## tetragonal LiO2Cl [#138]
rev-vdW-DF2 results
cell length a: 4.722 Å
unit cell dimension c: 10.06 Å
density: 2.203 g/cm³
average distance from each atom to its closest neighbor: 1.690 Å
experimental value: a = 4.722, c = 10.298 Å (293 K, diffraction)

## trigonal RbGeIO6 [#149]
r2SCAN results
C11: 188 GPa
C12: 82.3 GPa
C13: 19.4 GPa
C33: 60.1 GPa
C44: 15.5 GPa
C15: -6.5 GPa

## monoclinic Ag4SnSiS6 [#8]
HSE06 results
calculated bandgap energy: 0.95 eV

## tetragonal Mn2NiZnN [#123]
r2SCAN results
average Bader charge of Mn: 0.80 e
average Bader charge of Ni: 0.13 e
average Bader charge of Zn: -0.21 e
average Bader charge of N: -1.52 e

## C14 ZrAl2
r2SCAN results
density: 4.57 g/cm³
energy relative to competing phases: -55 meV per atom
cohesive energy per atom: 4.90 eV/atom
DOS at the Fermi level: 0.30 per eV per atom
experimental value: density 4.56 g/cm³ (C14, MgZn2 type Laves phase, calculated from X-ray cell)

## orthorhombic Rb2AgNbS4 [#70], interstitial S
r2SCAN+rVV10 with HSE06 band edges results
remark: further charges may be stable
unpaired-spin count for q = +1: 1
unpaired-spin count for q = 0: 0.00

## orthorhombic BaPu2Se4 [#63]
r2SCAN+rVV10 results
valence band effective density of states Nv at 300 K: 4.1e+20 per cm³
energy offset ΔE to the next same-spin valence band: 0.00 eV
magnitude of the VBM offset between spin channels: 0.04 eV

## NiPt1−xFex (x = 0.5) [#123], statistically disordered mixed crystal
r2SCAN results
mixing energy per atom (ΔE_mix): -36.5 meV per atom
symmetric Margules parameter W: -0.292 eV per shared site
net spin magnetic moment per atom: 1.25 μ_B/atom
density: 12.46 g/cm³
volume expansion relative to Vegard's rule: 1.3 %

## cubic CdCoNiPb [#216]
r2SCAN results
density: 11.12 g/cm³
average distance from each atom to its closest neighbor: 2.768 Å
cell length a: 6.392 Å
average of the 8 shortest interatomic distances from the Co site: 2.768 Å

## crystalline NbTaC2 on an amorphous Al2O3 substrate, with 7 O/nm² at the interface
r2SCAN with HSE06 band edges results
remark: a learned potential made the glass; doubtful
hole injection barrier: 3.629 eV

## hexagonal UCoAl4 [#189], Al–Co antisite pair, charge: 0
r2SCAN results
formation energy of a pair of neighbouring anti-site defects: 1.04 eV

## CaAu2Zn2 [P4/nmm]
r2SCAN results
density: 9.38 g/cm³